Calculated properties

Within r²SCAN+rVV10, MgCdZn2Se4 (I-42m) is found to have a theoretical bandgap energy of 1.91 eV. Within PBEsol0, CuAlBr4 (I-4) is found to have a theoretical bandgap energy of 4.89 eV. As measured, CuAlBr4 (P-42c) has an optical gap of 4.39 eV (powder, diffuse reflectance onset).